compound	space group	case	expt.	functional	result
Na4FeO4	C2/c	double counting: following, kelvin: 600	-	PBEsol+DMFT at 600 K	magnetic-ion PDOS normalized to the total DOS at the poorer DMFT gap edge (0 when the gap is absent or determined by a wide band) 44 %
KCuO2	Cmcm	-	volume = 17.33 Å³/atom (diffraction)	HSE	mean atomic volume 18 Å³ per atom
hexagonal KSrCO$_3$F	P$\bar{6}$m2, No. 187	-	optical gap = 6.36 eV (single crystal, UV transmission cut-off wavelength)	r²SCAN	computed direct gap E$_g$^dir 4.72 eV
monoclinic AuYCl$_6$	C2, No. 5	-	-	r2SCAN+rVV10	exfoliation energy (E$_{exf}$) 11.2 meV/Å²
tetragonal Nb$_4$EuO$_6$	P4/mmm, No. 123	-	-	r²SCAN	D$_{calc}$ 7.33 g/cc; energy above the convex hull of competing phases 12 meV per atom; cohesive energy (E$_{coh}$) 6.71 eV/atom; D(E$_F$) 0.23 per eV per atom
B2 YMg	-	under uniaxial strain of +1.6% in the [110] direction	unstrained YMg (Pm-3m): volume = 27.65 Å³/atom (diffraction)	GGA-PBEsol	mean atomic volume 27 Å³ per atom
monoclinic NbHf$_2$InO$_8$	P2, No. 3	-	-	r2SCANh	computed energy gap 4.7 eV
H$_3$CO–Si(μ-S)Si(O)–OH dimer subjected to +0.5% strain	-	-	-	GGA-PBE	energy cost of strain and steric crowding 0.93 eV per dimer; IE 4.08 eV
orthorhombic FeSr$_2$O$_3$	Immm, No. 71	start: r²SCAN	-	G0W0@r2SCAN	fundamental gap from single-shot GW on top of r²SCAN 1.78 eV; spin-conserving E$_g$^dir (G0W0/r²SCAN) 1.97 eV; exchange splitting of the conduction band minimum from G0W0 on top of r2SCAN 0.00 eV; valence band edge spin splitting (G0W0 on r2SCAN) 0.00 eV
orthorhombic SiHF$_3$	Cmc2$_1$, No. 36	-	-	r2SCAN+D4	mean atomic volume 14 Å³ per atom
tetragonal Pt$_2$GeSi	P4/mmm, No. 123	in the Ru$_2$GeSi lattice	-	r²SCAN	computed energy gap 0.0 eV
cubic MoNb	Pm$\bar{3}$m, No. 221	-	-	r²SCAN	D$_{calc}$ 9.40 g/cc; cohesive energy (E$_{coh}$) 6.16 eV/atom; D(E$_F$) 0.55 per eV per atom